Computed values

| Crystal | Symmetry | System | lab value | Method | Remark | Result |
|---|---|---|---|---|---|---|
| Hf₃Sc₂Si₄ | P2₁/c, monoclinic | - | - | r2SCAN meta-GGA | - | nearest neighbours (Si–Si) 2.47 Å; nearest neighbours (Hf–Si) 2.64 Å; nearest neighbours (Sc–Si) 2.77 Å |
| Cu₃Au₂ | - | film, in (001) orientation,, approximately 15 Å thick, with Pd on the outermost Au sites | - | HSE06 hybrid DFT | - | density of states within about 0.2 eV of the Fermi level 0.255 states/eV per atom |
| Ag3Ni2O4 | P63/mmc | - | - | r2SCAN meta-GGA | - | reflectance (450 nm) 38 %; reflectance (550 nm) 33 %; reflectance (633 nm) 34 %; reflectance (650 nm) 33 % |
| zinc blende GaAs | F-43m, cubic | point defect Kᵢ | - | DD-RSH-CAM | - | transition level below conduction band (+1/0) 0.00 eV |
| 2H-NbS₂ | P6₃/mmc, hexagonal | - | density = 4.41 g/cm³ (hexagonal); NbS2 (3-layer polytype, R3m): bulk modulus = 57 GPa (powder X-ray diffraction in a diamond anvil cell to 14 GPa) | r²SCAN+rVV10 | - | shear modulus 32.9 GPa; Young's modulus 81.2 GPa; Poisson ratio 0.23; density 4.45 g/cm³; hydrostatic bulk modulus 36.5 GPa; universal anisotropy index 4.6 |
| Ga₃CuSc₂ | P3m1, trigonal | - | - | PET-OMAD-S (machine-learned potential) | - | elastic constant C44 71.50 GPa; Poisson's ratio (Hill average) 0.212; longitudinal speed of sound in a polycrystal 5.355 km/s; transverse speed of sound in a polycrystal 3.236 km/s; elastic Debye temperature 416.4 K |
| Y2PdPt | Pmc21 | - | - | r2SCAN meta-GGA | - | states at Fermi level with spin-orbit coupling 0.60 per eV per atom |
| CdZnSe2 | R3m | Zn migration by the vacancy mechanism, charge: 2, path: the easiest | - | HSE06 on a learned potential's paths | - | migration barrier 1.07 eV |
| IrV₂C | R3m, rhombohedral | - | - | r2SCAN meta-GGA | - | shear modulus 156 GPa; Young's modulus 398 GPa; Poisson ratio 0.27; density 11.2 g/cm³; hydrostatic bulk modulus 291 GPa; universal anisotropy index 0.12 |
| MnBO3 | C2/c | neutral B vacancy, B-rich | - | r²SCAN+U | - | change of net moment -3 μB |
| AgLaSrSe₃ | Pnma, orthorhombic | - | - | r²SCAN+rVV10 | - | electron mass (along b) 0.42 m_e; electron mass (along a) 1.3 m_e; electron mass (along c) 6.1 m_e |
| double perovskite OsTbBa₂O₆ | - | - | - | r2SCAN meta-GGA | - | net moment without 4f moments 0.00 μB per formula unit |
| rhombohedral Al₄C₃ | R-3m, rhombohedral | point defect Alᵢ | - | HSE06 hybrid DFT | further charges may be stable | transition level above valence band (+3/+2) 1.02 eV; transition level below conduction band (+3/+2) 1.14 eV; transition level above valence band (+2/+1) 1.49 eV; transition level below conduction band (+2/+1) 0.67 eV; transition level above valence band (+1/0) 2.14 eV; transition level below conduction band (+1/0) 0.02 eV |
| CaGa2Sb2 | R-3m | - | - | HSE06 hybrid DFT | - | theoretical band gap 0.00 eV |
| PuLa₃K₄O₈ | R-3m, rhombohedral | - | - | r²SCAN+U | - | sizes of spin moments (with spin-orbit coupling, Pu) 4.27 μB |
| MgYCu2 | Fm-3m | - | - | HSE06 hybrid DFT | - | volume 18.6 Å³/atom |
| MnHf₂ | P-3m1, trigonal | - | - | r2SCAN meta-GGA | - | quadrupole coupling size (Mn) 32.6 MHz; highest NQR line (Mn) 9.79 MHz |
| beta-SiC | - | C_Si–B_Si | - | r2SCAN meta-GGA | - | transition level above valence band (+1/0) 0.06 eV; transition level above valence band (0/-1) 0.60 eV |
| Bi₂InCs₃ | Ibam, orthorhombic | - | - | r²SCAN+rVV10 shifted to the HSE06 gap | - | theoretical onset above band gap 0.24 eV; onset of direct absorption at 10 per μm 1.56 eV; direct absorption at 589 nm 12 per μm; efficiency of an ideal solar cell 0.5 μm thick by direct absorption 20.4 % |
| Zn₂MgTe₃ | Cc, monoclinic | point defect Zn_Te, on the 4a site, fractional coordinates 0.37, 0.24, 0.63 | - | r²SCAN+rVV10 with HSE06 band edges | - | transition level above valence band (+2/+1) 0.84 eV; transition level below conduction band (+2/+1) 1.75 eV; transition level above valence band (+1/0) 0.95 eV; transition level below conduction band (+1/0) 1.63 eV; transition level above valence band (0/-1) 1.62 eV; transition level below conduction band (0/-1) 0.96 eV |
| ordered GeSe₀.₇₅S₀.₂₅ | P-1, triclinic | Se(3d5/2) photoemission peak | - | HSE06 hybrid DFT | - | binding energy from the valence band top 53.07 eV |
| ZnKSF | P6₃mc, hexagonal | - | - | r2SCAN meta-GGA | - | formation energy -1.93 eV/atom |
| MnPt9Ga2 | P4/mmm | - | - | r2SCAN meta-GGA | - | field gradient Vzz (Ga) -0.06 ×10²¹ V/m²; field gradient's asymmetry (Ga) 0.00; quadrupole coupling size (Ga) 0.231 MHz; highest NQR line (Ga) 0.116 MHz |
| W/Si(001) metal-semiconductor junction | - | - | - | r2SCAN meta-GGA | - | interface energy 1.58 J/m² |
| AgZn4Al | C2/c | - | - | r2SCAN meta-GGA | - | theoretical band gap 0.00 eV |
| MoWTe₂S₂ | P-6m2, hexagonal | - | - | HSE06 hybrid DFT | - | electronic permittivity 13.6; refractive index 3.68; birefringence 1.534; reflectance below the gap 0.328; electronic polarisability 24.9 Å³ per formula unit |
| Ta₂Sr₃O₈ | R-3m, rhombohedral | - | - | r2SCAN meta-GGA | elastically unstable | elastic constant (C11) 109 GPa; elastic constant (C12) 48.1 GPa; elastic constant (C13) 72.7 GPa; elastic constant (C33) 224 GPa; elastic constant (C44) -4.8 GPa; elastic constant (C14) -0.6 GPa |
| SnCr₂Ag₂S₆ | C2/m, monoclinic | - | - | r2SCAN meta-GGA | - | highest phonon frequency 402 cm-1; highest longitudinal phonon frequency at gamma 402 cm-1; mean phonon frequency 217 cm-1; Debye temperature of the mean phonon frequency 417 K; widest phonon gap 8 cm-1; zero point energy 40.4 meV/atom |
| MgZnIn2N2S2 | Pca21 | start: r²SCAN | - | GW (G0W0 from r²SCAN) | - | theoretical band gap 1.72 eV |
| (10-10) SnCuLa₃Se₇ surface | P6₃, hexagonal | outermost layer half a plane of Cu, subsurface Se, from the bulk band edges | - | r²SCAN+rVV10 | - | surface ionization energy 5.40 eV |
| CsY(CO3)2 | C2/c | - | - | r2SCAN meta-GGA | - | energy above hull 12 meV/atom; cohesive energy 6.01 eV/atom; density 3.99 g/cm³ |
| (001) CHKN₂ surface | P2₁2₁2₁, orthorhombic | outermost layer H (out of CNH), subsurface N, KC, N, K, N, CN (out of CNH) and H | - | r²SCAN+rVV10 | - | surface energy 0.36 J/m2 |